Simulation summary

| Crystal | Symmetry | Case | observed | Method | Remark | Result |
|---|---|---|---|---|---|---|
| Mg4Pd2Au3 | C2/m | - | - | r²SCAN | - | resistivity times mean free path along worst axis 14.4 ×10⁻¹⁶ Ω m² |
| CuNi2(PO4)2 | P-1, No. 2 | - | - | r²SCAN+U | - | gap slope with pressure 8.8 meV/GPa; computed gap slope with log volume -0.90 eV; computed least direct gap slope with log volume -1.31 eV; log moment slope with log volume 0.04; hydrostatic bulk modulus 102 GPa |
| Bi2O2(TeO3) | Aem2, No. 39 | Bi_i, Δμ at the growth limit of lowest defect ΔHf | - | r²SCAN+rVV10 with HSE06 band edges | further charges may be stable | formation energy with Fermi level in mid gap 2.36 eV |
| Cu3ZnBeO5 | P42mc | - | - | r²SCAN+U | - | density 5.66 g/cm³; energy above competing phases 49 meV/atom |
| Ba2CrO4 | P2_1/m, No. 11 | - | - | r²SCAN+U shifted to the HSE06 gap | - | refractive index at long wavelengths 1.93; electronic permittivity 3.74; refractive index at 589 nm 1.98; birefringence at long wavelengths 0.087; birefringence at 589 nm 0.102; Abbe number 26 |
| Sc3Cu4Ga2 | P-3m1, No. 164 | - | - | r²SCAN | - | states at the Fermi level per eV per atom of its element (Sc 3d) 0.62; states at the Fermi level per eV per atom of its element (Cu 3d) 0.069; states at the Fermi level per eV per atom of its element (Ga 4s) 0.011; states at the Fermi level per eV per atom of its element (Ga 4p) 0.16 |
| Ta3Re2C(110) | P4_132, No. 213 | - | - | r²SCAN | - | surface energy 2.93 J/m² |
| RbDyO2 | R-3m, No. 166 | N_O, Δμ at the growth limit of lowest defect ΔHf | - | r²SCAN with HSE06 band edges | - | formation energy with Fermi level at valence band top (charge +2) 0.33 eV; formation energy with Fermi level at valence band top (charge +1) 0.94 eV; formation energy with Fermi level at valence band top (charge 0) 2.35 eV; formation energy with Fermi level at valence band top (charge -1) 4.78 eV |
| TaWS4 | Pm, No. 6 | - | - | r²SCAN+rVV10 | - | formation energy -1.05 eV per atom |
| FePt2 | P63/mmc | - | - | r²SCAN | - | magnetisation 1.09 T; spin polarisation at Fermi level -53 % |
| Na2TlPS4 | I-42m, No. 121 | - | - | GGA-PBEsol | without LO-TO splitting | highest zone-center phonon 523 cm⁻¹ |
| Cr2RhB2 | Immm, No. 71 | - | - | r²SCAN | - | mean Bader basin volume (Cr) 10.1 Å³; mean Bader basin volume (Rh) 15.5 Å³; mean Bader basin volume (B) 8.2 Å³ |
| MgLaY | I4mm | (100) surface, 9.4 Å film | - | GGA-PBEsol | - | density of states within about 0.2 eV of the Fermi level 1.277 states/eV per atom |
| MgAgP | P4/nmm, No. 129 | - | - | LDA | without LO-TO splitting | highest zone-center phonon 340 cm⁻¹ |
| RuO(PO4) | C2/c, No. 15 | T/K = 300 | - | r²SCAN | - | median speed (heat carriers along the best direction) 3.5 km/s; median lifetime (heat carriers along the best direction) 7.3 ps |
| HgRh2NiC | P4/mmm, No. 123 | - | - | MACE-MPA-0 (machine-learned potential) | - | formation energy 0.09 eV per atom |
| BaCaZnO3 | Cmcm | - | - | r²SCAN | - | energy above hull 86 meV/atom; cohesive energy 4.85 eV/atom; density 5.11 g/cm³ |
| Cu2HgSnTe2S2 | C2, No. 5 | - | - | r²SCAN+rVV10 | - | field gradient Vzz (Cu) -2.77 ×10²¹ V/m²; field gradient's asymmetry (Cu) 0.57; quadrupole coupling size (Cu) 14.7 MHz; highest NQR line (Cu) 7.76 MHz; field gradient Vzz (Sn) -4.04 ×10²¹ V/m²; field gradient's asymmetry (Sn) 0.16 |
| CaNi2As2 | P4/nmm | - | CaNi2As2 (I4/mmm): plasma energy 4.34 eV (single crystal, in the basal plane, 300 K, ab-plane reflectance) | r²SCAN | - | plasma frequency 3.91 eV; rms Fermi velocity 4.10 ×10⁵ m/s; resistivity times mean free path 14.8 ×10⁻¹⁶ Ω m²; lowest plasma frequency 3.27 eV; highest plasma frequency 4.20 eV; resistivity times mean free path along best axis 12.7 ×10⁻¹⁶ Ω m² |
| A15 Ti3Pt | - | [110]–[001] shear strain: +2.25% | - | optB88-vdW | - | density of states within about 0.2 eV of the Fermi level 1.293 states/eV per atom |
| YAuAl4Si2 | R-3m, No. 166 | - | - | r²SCAN | - | reflectance (450 nm) 50 %; reflectance (550 nm) 52 %; reflectance (633 nm) 48 %; reflectance (650 nm) 47 % |
| cesium tetraiodoferrate(III) | Ccce, No. 68 | - | CsFeI4 (P21/c): volume 43.56 Å³/atom (diffraction) | r²SCAN+U+rVV10 | - | volume 48.9 Å³ per atom |
| ZnMg3S3Se | R3m | +1.5% biaxial strain in the (11-20) plane, other dimensions held | - | r²SCAN+D4 | - | computed smallest direct gap 2.665 eV |
| Cd3Te2S | P3m1, No. 156 | - | - | r²SCAN+rVV10 | - | compliances at 0 K (S11 + S12) 13.1 1/TPa; compliances at 0 K (S13) -5.64 1/TPa; compliances at 0 K (S33) 18.0 1/TPa |